With DFT-PBEsol, we obtain for GaAl2As2Sb (I-4m2) an electron effective mass m* of 0.07 m_e. Calculations on CsAu (Pm3̄m) (-1.2% biaxial strain in the (110) plane) with TASK (remark: doubtful) yield an electron effective mass m* of 0.27 m_e. Calculations on delafossite CuScO₂ (R3̄m) with DFT (LDA) yield an electron effective mass m* of 0.62 m_e. With r²SCAN+D4, we obtain for Cu4SI2 (C2) an electron effective mass m* of 0.33 m_e. Calculations on a sheet of Hf4ZrSe10 (C2/m) (2 layers) with rev-vdW-DF2 (remark: doubtful) yield an electron effective mass m* of 0.35 m_e. Calculations on antifluorite Rb₂Te with r²SCAN+D4 yield an electron effective mass m* of 0.32 m_e. Calculations on antifluorite Li₂Te (+2.4% uniaxial strain along [111], other dimensions held) with DFT-PBE yield an electron effective mass m* of 0.37 m_e. Calculations on cubic perovskite SrTiO₃ with DFT (r2SCAN) yield an electron effective mass m* of 0.69 m_e. In experiments on it, the electron mass is 1.8 mₑ (roughly, a density-of-states mass, at light doping, below 9 K, from the electronic specific heat, on Nb-doped single crystals). With DFT (r2SCAN), we obtain for SnAsI (Pnma) an electron effective mass m* of 0.33 m_e. With DFT-PBE, we obtain for MgAl₂O₄ spinel an electron effective mass m* of 0.38 m_e. With PW91, we obtain for zinc-blende InP (F-43m) an electron effective mass m* of 0.05 m_e. In experiments on it, the electron mass is 0.08 m_e (cubic). Calculations on hexagonal La2O2S (P-3m1) (+0.8% biaxial strain in the (0001) plane) with DFT (LDA) yield an electron effective mass m* of 0.96 m_e. Calculations on zinc-blende ZnSe (F-43m) (at 0.5 GPa) with DFT-PBEsol yield an electron effective mass m* of 0.09 m_e. In experiments on ZnSe (F-43m) at ambient pressure, the electron mass is 0.14 m_e (298 K). With PBEsol+D3(BJ), we obtain for cubic K₃Sb an electron effective mass m* of 0.11 m_e. Calculations on w-BN with AM05 yield an electron effective mass m* of 0.41 m_e. Calculations on layered LiCoO₂ (R3̄m) with PBEsol+U yield an electron effective mass m* of 1.57 m_e. Calculations on cubic diamond (C) (+0.8% biaxial strain in the (001) plane) with DFT-PBEsol yield an electron effective mass m* of 0.40 m_e. In the lab, unstrained C (diamond, Fd-3m) shows an electron mass of 0.386 m_e (single crystal, conductivity, time-resolved cyclotron resonance). Calculations on KRhO2 (R-3m) with DFT (r2SCAN) yield an electron effective mass m* of 1.26 m_e. With DFT-PBE, we obtain for TaNbO5 (P21/m) (-2.4% uniaxial strain along [010]) (remark: doubtful) an electron effective mass m* of 0.83 m_e. Calculations on calcite CaCO3 (R-3c) (at 20 GPa) with DFT (r2SCAN) (remark: doubtful) yield an electron effective mass m* of 1.62 m_e. Calculations on wurtzite CdS (P6₃mc) (at 6 GPa) with PBE+D3 yield an electron effective mass m* of 0.14 m_e. Experiment gives CdS (P63mc) at ambient pressure an electron mass of 0.2 m_e (0 K). With DFT (r2SCAN), we obtain for ZrSn(BO₃)₂ (R3̄) an electron effective mass m* of 1.46 m_e. With DFT-PBE, we obtain for AlB₂N₂P (I4̄m2) an electron effective mass m* of 0.35 m_e. With DFT-PBEsol, we obtain for wurtzite ZnO (-1.5% biaxial strain in the (0001) plane) an electron effective mass m* of 0.13 m_e. In the lab, unstrained ZnO (wurtzite, P63mc) shows an electron mass of 0.275 m_e (6 K, cyclotron resonance).